C16H10HgN4S4 (C2, Z = 2, 105 K, diffraction) by measurement -> cell volume V 876 Å³